Task: estimate the MS2 result for half-Heusler LaPdBi.
Answer: cell volume per atom 26.9 Å^3/atom

Task: estimate the MACE-MPA-0 (machine-learned potential) result for Pb3CdS4 (space group P4/mmm) (P4mm order).
Answer: cell volume per atom 25.8 Å^3/atom

Task: estimate the r2SCAN+rVV10 result for Nb₆V (space group C2/m, No. 12).
Answer: cell volume per atom 17.2 Å^3/atom

Task: estimate the r2SCAN+rVV10 result for ScOs2 (space group Fd-3m).
Answer: cell volume per atom 16.4 Å^3/atom

Task: estimate the r2SCAN result for mercuric sulfate (space group Pmn2₁, No. 31).
Answer: cell volume per atom 12.8 Å^3/atom
Experiment gives HgSO4 (Pmn21) a volume of 12.65 Å³/atom (diffraction).

Q: What does HSE06 give for stannite CuZn2InS4 (space group I-42m)?
A: The cell volume per atom is 20.7 Å^3/atom.

Q: What does r2SCAN give for PdAg₂Sn₄ (space group C2/m, No. 12)?
A: The cell volume per atom is 22.4 Å^3/atom.

Q: What does r2SCAN give for ScInCS (space group P2/m, No. 10) (under uniaxial strain of +1% in the [001] direction)?
A: The cell volume per atom is 16.2 Å^3/atom.

Task: estimate the PET-MAD-S 1.6 (machine-learned potential) result for B2 thorium monoantimonide.
Answer: cell volume per atom 29.1 Å^3/atom
In experiments on ThSb (Fm-3m), the volume is 31.52 Å³/atom (diffraction).

Task: estimate the r2SCAN result for K₂NaTlZn₆O₈ (space group P2₁, No. 4).
Answer: cell volume per atom 14.8 Å^3/atom

Q: What does SevenNet-l3i5 (machine-learned potential) give for Ni₂GaSnAl (space group Cm, No. 8)?
A: The cell volume per atom is 15.4 Å^3/atom.

Q: What does r2SCAN+rVV10 give for SrCuPS₄ (space group I-4, No. 82)?
A: The cell volume per atom is 24.0 Å^3/atom.

Q: What does PBEsol give for MoCo₂ (space group Immm, No. 71)?
A: The cell volume per atom is 11.7 Å^3/atom.

Q: What does PET-MAD-S 1.6 (machine-learned potential) give for BaAgBr₆ (space group C2/m, No. 12)?
A: The cell volume per atom is 32.1 Å^3/atom.

Task: estimate the r2SCAN+U+rVV10 result for (NH₄)₂Ni(H₂P₂O₇)₂·2H₂O (space group P-1, No. 2).
Answer: cell volume per atom 9.0 Å^3/atom
Experimentally, (NH4)2Ni(H2P2O7)2·2H2O (P-1) has a volume of 9.62 Å³/atom (301 K, diffraction).

Q: What does r2SCAN+rVV10 give for Y₅Ga₂Bi₂ (space group Cmce, No. 64)?
A: The cell volume per atom is 27.3 Å^3/atom.